Calculated properties

## monoclinic Li<sub>4</sub>CuNi<sub>3</sub>O<sub>8</sub> [No. 12]
HSE06 results
calculated band gap: 1.92 eV

## Y2TiPt3Al4 [P-4m2]
r2SCAN results
resistivity times mean free path along worst axis: 22.9 ×10⁻¹⁶ Ω m²

## orthorhombic silicon diselenide [No. 72]
r2SCAN+D3(BJ) results
remark: doubtful: it relaxed to a cell whose proportions differ from the given one's by over 8%
volume: 28.0 Å³/atom
observed: volume 28.28 Å³/atom (diffraction)

## orthorhombic LiCaAs [No. 62], at 300 kelvin
r2SCAN results
lattice thermal conductivity: 5.4 W/(m K)
isotopically pure lattice thermal conductivity: 5.4 W/(m K)
lattice thermal conductivity in 100 nm grains: 4.0 W/(m K)
lattice thermal diffusivity: 2.9 mm²/s
isochoric heat capacity: 1.83 MJ/(m³ K)
heat capacity weighted anharmonic linewidth percent of frequency: 1.4

## orthorhombic In<sub>3</sub>As<sub>2</sub>Sb [No. 71], +3% (001) biaxial strain, out-of-plane dimension fixed
HSE06 results
calculated band gap: 0.00 eV

## triclinic TlCu<sub>2</sub>(SeO<sub>3</sub>)<sub>2</sub> [No. 2]
r2SCAN results
nearest neighbours (Se–O): 1.69 Å
nearest neighbours (Cu–O): 1.97 Å
nearest neighbours (Tl–O): 2.75 Å

## LiSrTa2O6F [Imma]
r2SCAN results
energy above hull: 30 meV/atom
cohesive energy: 6.63 eV/atom
density: 6.64 g/cm³
formation energy with spin-orbit coupling: -3.241 eV/atom

## LaSb [P4/mmm]
PBEsol results
remark: doubtful
density of states within about 0.2 eV of the Fermi level: 0.482 states/eV per atom
mean Fermi velocity: 3.803 10⁵ m/s

## rhombohedral sodium bifluoride [No. 166], at 300 kelvin
r2SCAN results
cubic forces at classical thermal displacements percent of harmonic: 26

## hexagonal Ti(0001) with a TaN(11-20) (P-6m2) overlayer
r2SCAN+rVV10 results
work of separation: 5.13 J/m²
shortest distance across: 2.24 Å
contact potential: -0.10 eV

## tetragonal CoPd<sub>3</sub> [No. 123], +2% (001) biaxial strain, out-of-plane dimension fixed
r2SCAN results
remark: without LO-TO splitting
highest zone-center phonon: 224 cm-1

## tetragonal Zr<sub>2</sub>CrNiIr<sub>2</sub>Al<sub>2</sub> [No. 115]
r2SCAN results
permittivity at 633 nm (ε1): 11
permittivity at 633 nm (ε2): 22

## HfNiAu [I4mm]
PBEsol+SOC results
superconducting temperature at other mu star (0.10): 0.00 K
superconducting temperature at other mu star (0.16): 0.00 K

## monoclinic RbNi<sub>2</sub>GaO<sub>6</sub> [No. 12]
r2SCAN+U results
formation energy: -1.35 eV/atom

## orthorhombic Zr<sub>2</sub>CoSi [No. 26]
r2SCAN results
states at the Fermi level: 0.52 per eV per atom

## orthorhombic Y<sub>3</sub>Mg<sub>2</sub>Au<sub>3</sub>Zn [No. 38]
r2SCAN results
width of hyperbolic range: 0.00 eV
mean interband ε2 from 800 to 2500 nm: 35